Calculated properties

Within r²SCAN, La$_3$Ga$_3$Ge in Imm2 is found to have a d ln M/d ln V of 1.22 and a bulk modulus (K) of 59.6 GPa.
Within r2SCAN+U+rVV10, ScVO2Cl2 in Pmm2 is found to have a mean Sc Bader volume of 8.8 Å^3, a mean V Bader volume of 8.8 Å^3, a mean O Bader volume of 13.1 Å^3 and a mean Cl Bader volume of 30.3 Å^3.
La$_4$MnSi$_3$O$_{13}$ in P6$_3$ was studied in r2SCAN+U, where its Mn local moment equals 4.34 μ_B.
Within r2SCAN+rVV10, Sr₃US₆ in R-3c (absolute temperature 300 K) is found to have a lattice contribution to the thermal conductivity of 1.6 W/mK, an isotopically pure lattice thermal conductivity of 1.7 W/mK, a polycrystalline lattice thermal conductivity (100 nm grain size) of 1.3 W/mK, a thermal diffusivity due to phonons of 1.1 mm²/s, a ρc_v of 1.44 MJ/(m³ K) and a C$_v$-weighted anharmonic phonon linewidth as % of frequency of 2.4.
CaSO4 in P-6 (compare: structure) was studied in PBEsol, where its volume V from the PBE functional revised for solids (PBEsol) equals 12.14 A^3/atom and its energy of formation ΔE$_f$ (GGA-PBEsol) equals -1.839 eV atom⁻¹. Experimentally, CaSO4 (Cmcm) has a volume of 12.63 Å³/atom (diffraction) and a formation enthalpy of -1434.1 kJ/mol (298 K, insoluble form).
GdCuO$_2$ in P6$_3$/mmc (-1% (0001) biaxial strain) was studied in PBEsol, where its lowest zone-center optical phonon frequency (negative if imaginary) equals 28.57 cm⁻¹.
ZrVCr in Imma was studied in r²SCAN, where its principal EFG component V$_{zz}$ at the Zr site equals -2.03 ×10²¹ V/m², its η$_Q$(Zr) equals 0.19, its magnitude of the Zr quadrupole coupling constant equals 8.64 MHz, its max. NQR freq. (Zr) equals 2.57 MHz, its principal EFG component V$_{zz}$ at the V site equals 1.37 ×10²¹ V/m² and its η$_Q$(V) equals 0.69.
Within r²SCAN, TaNb$_2$AlB$_8$ in P6/mmm is found to have a width of the hyperbolic region of 0.00 eV and an average interband dielectric loss factor ε″ over the 800–2500 nm band of 41.